DFT results

* Cu2GeTeS2 (Cc), neutral Cu vacancy, Cu-rich: DFT-r2SCAN E_form 0.14 eV
* Sc₅Ga₃ (P4/mmm, #123): TM (remark: doubtful: it includes the strain energy of another functional's geometry) enthalpy of formation -0.50 eV per atom; vs experiment: Sc5Ga3 (P63/mcm): formation enthalpy = -475.2 kJ/mol, or -0.6156 eV/atom (powder, 298 K, direct synthesis calorimetry)
* Mg₂SnHg₃Se₃Te₃ (Cm, #8): HISS conduction-band effective mass 0.13 mₑ
* AlH₂Br (C2/m, #12): HSE06+D3 ρ 2.087 g/cm³, mean nearest-neighbour (NN) spacing 1.783 Å, unit-cell edge length a 9.996 Å, lattice parameter b 6.313 Å, cell length c 6.658 Å, lattice angle β of the conventional cell 124.4 degrees
* C₈H₁₈N₂O₄ (C2/m, #12): r2SCAN+rVV10 enthalpy of formation -0.44 eV per atom
* K₂Na₂Cu₄Te₃Se (Cm, #8): DFT-HSE06 mean bond length at the Te site for 3-fold coordination 2.560 Å, mean bond length at the Se site for 3-fold coordination 2.463 Å
* Pd₃Bi₂ (Ibam, #72): DFT-r2SCAN mean Bader basin volume V_Bader of Pd 18.7 Å3, mean Bader basin volume V_Bader of Bi 23.6 Å3
* Hf2CrPd (P4/mmm): DFT-r2SCAN DOS at the Fermi level 0.67 per eV per atom
* Li₂MgBr₄ (Cmmm, #65), holes in the valence band: r2SCAN with spin–orbit coupling absolute Seebeck coefficient S(T = 900 K) at doping level N = 1e+18 cm⁻³ 799 μV K⁻¹, absolute Seebeck coefficient S(T = 900 K) at doping level N = 1e+19 cm⁻³ 601 μV K⁻¹, absolute Seebeck coefficient S(T = 900 K) at doping level N = 1e+20 cm⁻³ 403 μV K⁻¹, absolute Seebeck coefficient S(T = 900 K) at doping level N = 1e+21 cm⁻³ 212 μV K⁻¹
* YCrO3 (Pnma): r2SCAN+U pressure coefficient dω/dp of the highest optical phonon 5.2 cm-1/GPa, Grüneisen parameter γi of the highest-wavenumber mode 1.53, minimum Grüneisen coefficient of vibrational modes with wavenumbers of at least 50 cm-1 0.44, volumetric elastic modulus 206 GPa; vs experiment: bulk modulus = 208.4 GPa
* AgAu₆Zn₃ (P2₁/m, #11): DFT-r2SCAN volume 16.4 Å³ per atom
* HfMoTi₂Si₄ (Pm, #6): PET-OMat-S (machine-learned potential) modulus of rigidity (Hill average) 89.27 GPa, VRH Young's modulus 225.8 GPa, Poisson's ratio (Voigt–Reuss–Hill average) 0.265, longitudinal sound speed in the polycrystalline material 6.510 km/s, transverse wave speed cT in a polycrystalline solid 3.683 km/s, elastic Debye temperature θD 492.1 K